Within PBEsol, AgCNO (R3m, no. 160) is found to have an orientationally averaged effective hole mass (harmonic average) of 1.197 mₑ.

Within PBEsol, zinc-blende AlP (F-43m) (+2.4% uniaxial strain along [001], other dimensions held) is found to have an orientationally averaged effective hole mass (harmonic average) of 0.336 mₑ, a strain-induced change in total energy of 4.627 meV/atom and a tension-positive uniaxial stress of 3.029 GPa.

AlGa2InSb4 (Pmm2, no. 25) was studied in r²SCAN, where its orientationally averaged effective hole mass (harmonic average) equals 0.078 mₑ.

Within r²SCAN, CaMg5O12W2 (P-1, no. 2) is found to have an orientationally averaged effective hole mass (harmonic average) of 2.586 mₑ and a mixing enthalpy with respect to P21/c Ca3WO6 and P21/c Mg3WO6 of 38.65 meV/atom.

AlGaIn2O6 (R3, no. 146) was studied in r²SCAN (remark: doubtful), where its orientationally averaged effective hole mass (harmonic average) equals 1.740 mₑ.

Within LDA, fluorite-type F2Mg is found to have an orientationally averaged effective hole mass (harmonic average) of 1.870 mₑ.

Within PBEsol+D3(BJ), Bi2CaMg2 (P-3m1, no. 164) is found to have an orientationally averaged effective hole mass (harmonic average) of 0.113 mₑ. Experiment gives Bi2CaMg2 (P-3m1) a hole mass of 0.46 m_e (single crystal, density-of-states mass from room-temperature Seebeck and Hall data).

GeO2 (C2/c) (+1% biaxial strain in the (001) plane) was studied in PBEsol (remark: doubtful), where its orientationally averaged effective hole mass (harmonic average) equals 5.629 mₑ.

cubic perovskite BaO3Ti (uniaxial [110] strain of -1.2%) was studied in r²SCAN (remark: doubtful), where its orientationally averaged effective hole mass (harmonic average) equals 1.184 mₑ.

Within PBE, zinc-blende BeS is found to have an orientationally averaged effective hole mass (harmonic average) of 0.455 mₑ.

Within PBEsol+D3(BJ), Ga2InN3 (Imm2, no. 44) is found to have an orientationally averaged effective hole mass (harmonic average) of 0.190 mₑ.

Within PBE, ScCu2InO4 (P-3m1) (remark: doubtful) is found to have an orientationally averaged effective hole mass (harmonic average) of 1.247 mₑ.